Calculated properties

IrSb2 in P2_1/c, #14 was studied in r²SCAN, where its band gap at 300 K in r2SCAN equals 0.36 eV. In the lab, it shows a band gap of 0.98 eV (polycrystal, from high-temperature transport measurements).